DFT results

## K3Sc2TiTe6 (C2/m)
r2SCAN+rVV10 shifted to the HSE06 gap results
computed onset energy in excess of the band gap E_g: 0.28 eV
optical absorption edge at 10 μm⁻¹ (direct transitions only): 2.44 eV
direct optical absorption coefficient α at λ = 589 nm: 5.1 per μm
limiting efficiency of a 0.5-micrometre-thick solar cell based on the direct absorption spectrum: 22.1 %

## Cr(110) on TiO2(110) (brookite structure)
r2SCAN+rVV10 results
interface distance d_int: 1.25 Å

## Cd3HgSTe3 (P3m1), ε_[11-20] = -1%, uniaxial
r2SCAN results
average volume per atom: 32.6 Å³/atom

## F5OV2 (C2), (001)-plane biaxial strain: -3.6%
PBEsol results
remark: doubtful: differences from other cells or methods may come from unequal k-meshes, smearings or other settings
largest single-site spin moment (m_max): 1.092 μ_B

## Bi2Ta3VZr3 (P-62m)
HSE06 results
computed E_gap: 0.00 eV

## paraelectric Bi2Nb2O9Pb
HSE06 results
computed E_gap: 2.39 eV
experiment: Bi2Nb2O9Pb (Cmc21): optical gap 2.88 eV (at an unstated temperature, by diffuse reflectance, on a powder)

## Mg14FeSn (P-6m2)
r2SCAN results
volume magnetization μ_0M: 0.093 T
spin polarisation at the Fermi level: -14 %

## CuInSTe2Zr (Cmcm)
r2SCAN results
44 component of the elastic stiffness tensor in Voigt notation: 17.8 GPa
55 component of the elastic stiffness tensor in Voigt notation: 24.1 GPa
66 component of the elastic stiffness tensor in Voigt notation: 20.0 GPa

## monoclinic O2Zr (P21/c), Ti_Zr-F_i complex
HSE06 results
remark: Ti_Zr–F_i(+1) can rearrange into a lower defect; Ti_Zr–F_i(+1) is lower with its parts further apart; the host may rearrange around Ti_Zr–F_i(+1); a lower state of Ti_Zr–F_i(+1) may be missing; Ti_Zr–F_i can rearrange into a lower defect; shallow levels aren't counted
highest stable charge state: 1 e

## Ca2Ag5F12 (P-1)
r2SCAN results
average volume per atom: 14.2 Å³/atom

## S4Se4SiV4 (F-43m)
r2SCAN+U and PBEsol+U results
remark: signs depend on the cell's orientation
e14 coefficient: 0.10 C m⁻²
e16 coefficient: 0.04 C m⁻²
e21 coefficient: 0.10 C m⁻²
e22 coefficient: 0.01 C m⁻²
e23 coefficient: -0.05 C m⁻²
e25 coefficient: 0.12 C m⁻²

## CSV3 (Cmcm), ISPIN = 1
r2SCAN results
computed E_gap: 0.00 eV

## Bi2Pb2Se5 (P-3m1), electron carriers
r2SCAN + spin-orbit coupling results
remark: The undoped crystal's own electrons and holes change the coefficient by 10 μV/K or more up to 10¹⁹ per cm³ at 600 K and up to 10¹⁹ at 900 K, and the second set's often at heavier doping and lower temperature too. Those values, of which some even have their sign reversed, hang on the gap, and on giving electrons and holes the same relaxation time. r2SCAN usually makes a gap too narrow. HSE06 gives these bands a gap of 0.30 eV
Seebeck coefficient at 600 K and a carrier concentration of 1e+19 cm⁻³: -168 μV/K
Seebeck coefficient at 600 K and a carrier concentration of 1e+20 cm⁻³: -84 μV/K

## La3Cu3Bi4 (I-43d)
r2SCAN + spin-orbit coupling results
valence-band spin-splitting energy: 2 meV
conduction band spin-splitting energy: 5 meV

## LaNiO4 (P-1)
r2SCAN+U results
root-mean-square displacement of La along one axis at 0 K: 0.034 Å
root-mean-square displacement of Ni along one axis at 0 K: 0.039 Å
root-mean-square displacement of O along one axis at 0 K: 0.059 Å

## F2LiO2V (P21/m)
r2SCAN results
energy offset between the first and second valence bands: 0.38 eV